Compound  Space group  System  Functional  Result  observed
NiGaAtO₆  P3̄1c  -  r2SCAN+U  cell volume per atom 11.3 A^3/atom  -
Ti (0001) deposited on Si₂N₂O (110)  -  -  r2SCAN+rVV10 with HSE06 band edges  n-type Schottky barrier height 3.10 eV  -
alpha-magnesium sesquicarbide  -  -3.6% equibiaxial strain in (001), other strain components zero  LDA  static εr 9.7  -
CuPN2  I-42d  -2.4% uniaxial strain along [001]  WC  conduction-band effective mass 0.40 m_0  -
CdAs2  I4122  (110) surface  r2SCAN+rVV10  surface energy σ 0.74 J/m^2  -
YCuOSe  P4/nmm  hole carriers  r2SCAN+SOC  thermoelectric power (TEP) at 900 K with doping of 1e+18 per cubic centimetre 742 uV/K; thermoelectric power (TEP) at 900 K with doping of 1e+19 per cubic centimetre 544 uV/K; thermoelectric power (TEP) at 900 K with doping of 1e+20 per cubic centimetre 347 uV/K; thermoelectric power (TEP) at 900 K with doping of 1e+21 per cubic centimetre 164 uV/K  -
iron phosphorus trisulfide  C2/m  -  HSE06  calculated minimum direct band gap 2.76 eV  -
SbAs₃  R3̄m  -  r2SCAN+rVV10  imaginary part of the interband dielectric function at 3 eV 23; imaginary part of the interband dielectric function at 5 eV 8.2  -
AgMnInTe3  P1  +3% biaxial strain in the (100) plane  HSE06  magnetic moment per atom 0.00 Bohr magnetons per atom  -
GeSi₃  P2/m  (010)-plane biaxial strain: -1%  Tersoff (force field)  cell volume per atom 20.4 A^3/atom  -
Ba₂MnTe₃  Pnma  -  r2SCAN  cell volume per atom 37.2 A^3/atom  volume 36.36 Å³/atom (diffraction)
K₃PaGe₂O₈  P3̄m1  -  r2SCAN  r2SCAN gap without SOC 2.65 eV  -
HfPt₂  Cmcm  -  r2SCAN  K0 216 GPa  -
Ag₂CuSbS₄  I4̄2m  -  r2SCAN  average on-site force constant of Ag 46 N/m; average on-site force constant of Cu 59 N/m; average on-site force constant of Sb 222 N/m; average on-site force constant of S 115 N/m  -
Ca₂TlN  Cmcm  -  r2SCAN  DOS(EF) 0.30 per eV per atom  -
Zn₂GaO₂N  Cmc2₁  -  HSE06+D3  cell volume per atom 11.5 A^3/atom  -
HfFeAl5  P4/mmm  -3.6% biaxial strain in the (110) plane, other dimensions held  r2SCAN  half-trace of the in-plane stress tensor (compression negative) -12.99 GPa  -
Mg₃Si₂  R3̄c  -  r2SCAN  cell volume per atom 19.7 A^3/atom  -
Y8RuIn2  C2/m  -  r2SCAN  yttrium 4d occupation number per atom 2.0; Y 4d-band center vs. EF (occupied states) -1.45 eV; ruthenium 4d occupation number per atom 7.5; Ru 4d-band center vs. EF (occupied states) -2.18 eV; indium 5s occupation number per atom 1.2; In 5s-band center vs. EF (occupied states) -5.89 eV  -
Hf3NbC2N2  P4/mmm  -  PBEsol  cell volume per atom 11.5 A^3/atom  -
Zn₂WMoO₆  P2₁/c  -  r2SCAN+U  single-crystal elastic constant C46 8.0 GPa  -
Ba₂FeTe₃  Pnma  -  r2SCAN+rVV10  Fe-site Vzz -13.3 ×10²¹ V/m²; asymmetry parameter η of the Fe EFG tensor 0.28  -
Y₃Al₃In₂N₈  P2/m  lattice parameters set to Y₃Sc₃In₂N₈ values  DD-RSH-CAM  calculated band gap Eg 2.55 eV  -
BaPt₅Ga₂  Immm  -  r2SCAN  gallium 4p occupation number per atom 2.2; Ga 4p-band center vs. EF (occupied states) -4.29 eV  -